DFT results

MoGeSi [P4/nmm] | r2SCAN meta-GGA | NN Si–Si separation 2.42 Å | shortest Mo–Si bond length 2.55 Å | shortest Mo–Ge bond length 2.68 Å
Co2Ni2Pt5 [C2/m] | r2SCAN meta-GGA | NN Co–Co separation 2.61 Å | shortest Co–Pt bond length 2.63 Å | shortest Ni–Pt bond length 2.63 Å | NN Pt–Pt separation 2.63 Å
AgCd2GaSe2S2 [Cm] | r2SCAN+rVV10 and r2SCAN | vibrational frequency with the highest IR intensity 194 cm⁻¹ | intensity of the strongest infrared line 394 km/mol | sum of IR intensities 1772 km/mol | ω_LO,max 369 cm⁻¹
NbN on an AlGaSb2(001) substrate | r2SCAN with HSE06 band edges (remark: this method failed a lab check: a barrier's change between two contacts on one III–V crystal; this method failed a lab check: a barrier's change between two nitrides or other such compounds on Si or Ge) | Schottky barrier to the conduction band 0.36 eV | Schottky barrier to the valence band 0.48 eV
Ti5In [P-62m] | r2SCAN meta-GGA (remark: metallic, and in good metals electrons carry most of the heat) | bulk modulus divided by modulus of rigidity 2.20 | v_l 5.68 km s⁻¹ | shear sound velocity 3.02 km s⁻¹ | mean sound velocity v_m 3.38 km s⁻¹ | θ_Debye 384 K | lower limit of lattice thermal conductivity 0.95 W/m·K
SmSb2O4Cl [P4/mmm] | HSE06 hybrid DFT | calculated electronic band gap 0.00 eV
ScNi3As2 [C2/m] | r2SCAN meta-GGA | number of 3d electrons per scandium atom in filled states 2.0 | DOS-weighted average of E − E_F over occupied Sc 3d states -2.65 eV | number of 3d electrons per nickel atom in filled states 8.9 | DOS-weighted average of E − E_F over occupied Ni 3d states -2.24 eV | number of 4s electrons per arsenic atom in filled states 1.6 | DOS-weighted average of E − E_F over occupied As 4s states -12.64 eV
amorphous Hf0.56Ti0.44O2 | r2SCAN+rVV10 (remark: a learned potential made the glass; this method failed its lab check; its conductivities tend to be low) | κ_AF(100 K) 0.401 W/m·K | κ_AF(150 K) 0.577 W/m·K | κ_AF(200 K) 0.713 W/m·K | κ_AF(250 K) 0.814 W/m·K | κ_AF(400 K) 0.982 W/m·K | κ_AF(500 K) 1.04 W/m·K
SnSe [P21/m], absolute temperature 300 K | r2SCAN+rVV10 | lattice thermal conductivity along the a axis 1.2 W/m·K | lattice thermal conductivity along the b axis 2.0 W/m·K | c-axis phonon thermal conductivity k_ph 0.84 W/m·K [expt.: SnSe (Pnma): thermal conductivity = 0.74 W/(m K) (polycrystal, 95% dense, 300 K, less the electrons' part, laser flash), thermal conductivity = 1.9 W/(m K) (single crystal, along c, 300 K, total)]
Ca3Pd4Ga4 [I-43m] | r2SCAN meta-GGA | number of 4d electrons per palladium atom in filled states 9.3 | DOS-weighted average of E − E_F over occupied Pd 4d states -3.58 eV | number of 4s electrons per gallium atom in filled states 1.4 | DOS-weighted average of E − E_F over occupied Ga 4s states -6.49 eV | number of 4p electrons per gallium atom in filled states 2.5 | DOS-weighted average of E − E_F over occupied Ga 4p states -2.52 eV
MnCoZn4 [C2/m] | r2SCAN meta-GGA | resistivity × MFP, worst axis 30.5 ×10⁻¹⁶ Ω m²
YSc5N6 [C2/m], interstitial N, in the growth that favours it most | r2SCAN with HSE06 band edges (remark: further charges may be stable) | formation energy (charge +3, Fermi level at VBM) 3.62 eV | formation energy (charge +2, Fermi level at VBM) 3.60 eV | formation energy (charge +1, Fermi level at VBM) 3.68 eV | formation energy (charge 0, Fermi level at VBM) 4.21 eV | formation energy (charge -1, Fermi level at VBM) 4.58 eV
orthorhombic As2O5, As monovacancy, on the 4a site, fractional coordinates 0.12, 0.65, 0.9 | HSE06 hybrid DFT | (0/+) donor level above the valence band 1.97 eV | (0/+) donor level below the conduction band 1.79 eV | (-/0) acceptor level above the valence band 2.38 eV | (-/0) acceptor level below the conduction band 1.39 eV | (3-/-) transition level above the valence band 3.08 eV | (3-/-) transition level below the conduction band 0.68 eV
ZrAgAu [P21/m] | r2SCAN meta-GGA | plasma frequency 2.59 eV | √⟨v_F²⟩ 4.11 ×10⁵ m/s | ρλ 32.1 ×10⁻¹⁶ Ω m² | minimum plasma energy ħω_p 1.35 eV | plasma frequency along the direction where it is highest 3.68 eV | product of resistivity and electron mean free path along the most favourable axis 16.5 ×10⁻¹⁶ Ω m²
Magnéli phase V3O5 [P2/c], (001) surface plane, top layer 2 O, then 2 V, O, O, 2 V, O, O, 2 V, 2 O, 2 O, 2 O, 2 V and 2 O, from the bulk band edges | r2SCAN+U | surface electron affinity χ 4.18 eV
LaAgO2 [R-3m] | r2SCAN meta-GGA | magnetic moment per atom 0.00 μB/atom
Sr3PtO4 [I4/mmm] | DFT (PBEsol) | bulk modulus 104 GPa
ordered In0.75Al0.25 [R-3m] | r2SCAN meta-GGA | plasma frequency 9.51 eV | √⟨v_F²⟩ 13.6 ×10⁵ m/s | ρλ 7.77 ×10⁻¹⁶ Ω m² | minimum plasma energy ħω_p 8.65 eV | plasma frequency along the direction where it is highest 9.91 eV | product of resistivity and electron mean free path along the most favourable axis 7.28 ×10⁻¹⁶ Ω m²
VCrPt2 [P4/mmm] | rev-vdW-DF2 (remark: doubtful: the run may have ended in a false, metastable or unconverged electronic or spin state) | magnetic moment per atom 0.18 μB/atom
Cu2HgSiS4 [I-42m] | r2SCAN meta-GGA | E_hull 0.0 meV/atom | energy of cohesion 3.59 eV/atom | theoretical density 5.23 g/cc | SOC-corrected formation energy -0.497 eV/atom [expt.: Cu2HgSiS4 (orthorhombic, Pmn21): density = 5.2271 g/cm³ (X-ray density)]
lacunar spinel GaV4Se8 [F-43m] | r2SCAN meta-GGA | ε″ (interband, 0.5 eV) 3.2 | ε″ (interband, 0.75 eV) 1.5 | ε″ (interband, 1 eV) 4.4 | ε″ (interband, 1.25 eV) 8.0 | ε″ (interband, 1.5 eV) 3.3 | ε″ (interband, 2 eV) 9.7
Ta3Cu3N [Fd-3m] | r2SCAN meta-GGA | plasma frequency 2.94 eV | √⟨v_F²⟩ 3.03 ×10⁵ m/s | ρλ 18.9 ×10⁻¹⁶ Ω m²
Sc10C3Sb4 [I4/mmm] | r2SCAN meta-GGA | ε″ (interband, 3 eV) 11 | ε″ (interband, 5 eV) 9.0
HfSn2Se6 [C2/m] | HSE12 | calculated electronic band gap 1.01 eV